First-principles data

crystal; space group; case; method; calculated minimum direct band gap [eV]; experiment
chalcopyrite zinc germanium diarsenide; I-42d; +1% biaxial strain in the (100) plane; HLE17; 0.274; unstrained ZnGeAs2 (I-42d): band gap 1.15 eV
lithium gallium disulfide; I-42d; -; r2SCAN+rVV10; 3.635; LiGaS2 (Pna21): band gap 4.15 eV